Computed values

ZnIn$_4$Ga$_3$ (space group C2/m) by DFT (r2SCAN) → energy above hull 68 meV/atom, cohesive energy 2.38 eV/atom, states at Fermi level 0.38 per eV per atom, unenhanced Sommerfeld coefficient 7.28 mJ/(mol K²), density 6.90 g/cm³
TiN by r2SCAN, harmonic → ratio of the lowest phonon gap's upper edge to its lower (1 if there is no gap) by r2SCAN 1.68, zero-point energy by r2SCAN 73.2 meV per atom, vibrational entropy at 298 K by r2SCAN 30.4 J/(mol K); vs measured: standard entropy 30.3 J/(mol K) (298 K)
AlTe (space group C2/m) by r2SCAN+rVV10 → isochoric heat capacity (50 K) 17.6 J/(mol K), isochoric heat capacity (100 K) 29.8 J/(mol K), isochoric heat capacity (200 K) 41.8 J/(mol K), isochoric heat capacity (298 K) 45.8 J/(mol K), isochoric heat capacity (600 K) 48.8 J/(mol K), isochoric heat capacity (1000 K) 49.4 J/(mol K)
TiCuIn$_2$ (space group P4/mmm) by DFT (r2SCAN) → energy above hull 59 meV/atom, cohesive energy 3.48 eV/atom, states at Fermi level 0.41 per eV per atom, unenhanced Sommerfeld coefficient 3.92 mJ/(mol K²), density 7.96 g/cm³